1. SeOF2 in Pca21, no. 29: r2SCAN+rVV10 formation energy from the elements -1.47 eV/atom
2. KMgCdInSe2S2 in C2, no. 5: LDA atomic volume 26.2 Å³ per atom
3. La2Rh3Sn5 in Cmc21, no. 36: r2SCAN atomic volume 22.3 Å³ per atom; vs expt.: La2Rh3Sn5 (Ibam): volume = 22.12 Å³/atom (diffraction)
4. Gd3SbO7 in Cmcm, no. 63: r2SCAN and HSE06 high-frequency relative permittivity 3.89, ionic contribution to the dielectric constant 23.9, index of refraction (n) 1.97, birefringence δ 0.007, normal-incidence reflectance below the band gap 0.107, electronic polarizability 17.7 Å³ per formula unit
5. BaCa3Zn2 in P4mm, (101) surface, ending in Zn over Zn and BaCa and, on the other side, ending in Ca over Ca and BaCa: r2SCAN average surface energy of the two slab faces 0.68 J m-2, azimuthally averaged mean surface stress (tensile > 0) -0.3 N/m
6. Cs3Bi3USe8 in R-3m, no. 166: r2SCAN+rVV10 theoretical bandgap energy 0.96 eV
7. ordered Cd0.2Zn0.8O in I-4m2, no. 119, cadmium antisite on the zinc site, 4e site at (0, 0, 0.39), most favorable growth conditions for the defect: r2SCAN with HSE06 band edges midgap formation energy 0.39 eV
8. LaYGa2 in Fm-3m, no. 225: r2SCAN atomic volume 24.8 Å³ per atom